| Compound | Symmetry | System | Functional | Remark | V/N [Å^3/atom] | experiment |
|---|---|---|---|---|---|---|
| Sc2OBr3 | C2/m | - | r²SCAN+rVV10 | - | 23.9 | - |
| Sn2Ca4Te3Se3 | C2/m, monoclinic | - | hybrid DFT (HSE06) | - | 29.7 | - |
| NbCrSr2O6 | C2/m, monoclinic | +3% [010] uniaxial strain | DFT (r2SCAN) | not the ground state | 12.4 | - |
| Hf5NiSn3 | P63/mcm | - | DFT (r2SCAN) | - | 20.3 | - |
| C10H8 | P2_1/c, monoclinic | at 0.5 GPa | rVV10 | - | 8.9 | C10H8 (P21/c) at ambient pressure: volume 9.50 Å³/atom (80 K, diffraction) |
| Nb2SiC | P63/mmc | - | PET-OMAD-S (machine-learned potential) | - | 13.7 | - |
| ZnCuYMg | F-43m, cubic | - | DFT-PBEsol | - | 18.3 | - |
| Ca2SnSe3 | P-3m1 | - | hybrid DFT (HSE06) | - | 26.9 | - |